Calculated properties

monoclinic NaW2O6F [Cc]
functional: DFT-r2SCAN
volume: 13.6 Å3/atom

tetragonal RbAgTe [P4/nmm]
functional: HSE06+D3
volume: 30.3 Å3/atom

hexagonal close-packed Re, at 2.5 GPa
functional: optB88-vdW
volume: 14.9 Å3/atom
experiment: Re (P63/mmc) at ambient pressure: volume 14.71 Å³/atom (diffraction)

D022 NbAl3, at 10 GPa
functional: DFT-r2SCAN
volume: 14.8 Å3/atom

argutite (GeO2), at 1.5 GPa
functional: DFT-PBE
volume: 9.7 Å3/atom
experiment: GeO2 (P42/mnm) at ambient pressure: volume 9.23 Å³/atom (diffraction)

cubic BN, +0.5% biaxial strain in the (001) plane
functional: DFT-PBEsol
volume: 5.9 Å3/atom
experiment: unstrained BN (F-43m): volume 5.91 Å³/atom (diffraction)

monoclinic GeSi2O6 [C2]
functional: DFT-r2SCAN
volume: 12.9 Å3/atom

cubic Ac2Ge3O9 [I23]
functional: DFT-r2SCAN
volume: 13.2 Å3/atom

tetragonal BaCuGa3 [I4mm]
functional: r²SCAN+rVV10
volume: 20.9 Å3/atom

hexagonal TaP [P63/mmc]
functional: DFT-PBE
volume: 15.8 Å3/atom

trigonal SrZn2P2 [P-3m1]
functional: DFT-r2SCAN
volume: 20.5 Å3/atom

2H-MoSSe, +2% biaxial strain in the (0001) plane
functional: GFN1-xTB (tight binding)
remark: doubtful: it relaxed to a cell whose proportions differ from the given one's by over 8%
volume: 19.6 Å3/atom

BaAu2 [P6/mmm]
functional: RPBE
volume: 30.5 Å3/atom
experiment: volume 27.44 Å³/atom (diffraction)

monoclinic NbSeCl3 [P2/c]
functional: r²SCAN+rVV10
volume: 24.8 Å3/atom
experiment: volume 25.03 Å³/atom (293 K, diffraction)

monoclinic NaSi2O4(OH) [Pc]
functional: DFT-r2SCAN
volume: 12.7 Å3/atom

diamond cubic Sn, -3% biaxial strain in the (001) plane
functional: DFT-PBE
volume: 35.7 Å3/atom
experiment: unstrained Sn (Fd-3m): volume 34.19 Å³/atom (diffraction)

tetragonal HfTaCN [P4/mmm]
functional: DFT-PBEsol
volume: 11.2 Å3/atom

orthorhombic LuTaO4 [Pnc2]
functional: r²SCANh
volume: 12.4 Å3/atom
experiment: LuTaO4 (P2/c): volume 11.92 Å³/atom (diffraction)

rhombohedral RbVF6 [R-3]
functional: r²SCAN+rVV10
volume: 14.4 Å3/atom

trigonal PtHf2Se4S2 [P3m1]
functional: r²SCAN+D4
volume: 23.6 Å3/atom

tetragonal RaBa2Cl6 [I4/mmm]
functional: r²SCAN0
volume: 33.6 Å3/atom

hexagonal SrTa4O11 [P6322]
functional: DFT-r2SCAN
volume: 13.1 Å3/atom
experiment: volume 13.05 Å³/atom (295 K, diffraction)

hexagonal Hf3Mo3SiAs2 [P-62m]
functional: DFT-r2SCAN
volume: 16.6 Å3/atom

tetragonal ordered Cd0.8Zn0.2Te [I-4]
functional: r²SCAN+rVV10
volume: 33.2 Å3/atom